Sodium (Na)'s first electron affinity is 53 kJ/mol. The first electron affinity of magnesium (Mg) is not positive, as its atom forms no stable anion. The measured first electron affinity of aluminum (Al) is 42 kJ/mol. Silicon (Si)'s first electron affinity is 134 kJ/mol. Phosphorus (P) has a first electron affinity of 72 kJ/mol. The measured first electron affinity of sulfur (S) is 200 kJ/mol.